Cr2Se3 (R-3c) by GGA-PBEsol => electronic density of states near the Fermi level (within about 0.2 eV) 0.107 states/eV per atom, maximum atom-resolved spin moment 2.904 μ_B [measured: Cr2Se3 (R-3): ordered moment 2.6 μB (for Cr, 6.5 K, quoted from the magnetic structure study of Adachi et al.)]